First-principles data

HSE06 predicts that tetragonal KAlTe2 (I4/mcm, #140) has a calculated band gap of 2.43 eV. r2SCAN gives orthorhombic Mn3Si (Pmmn, #59) a calculated band gap of 0.00 eV. As measured, Mn3Si (Fm-3m) has a band gap of 0 eV (a metal, no gap).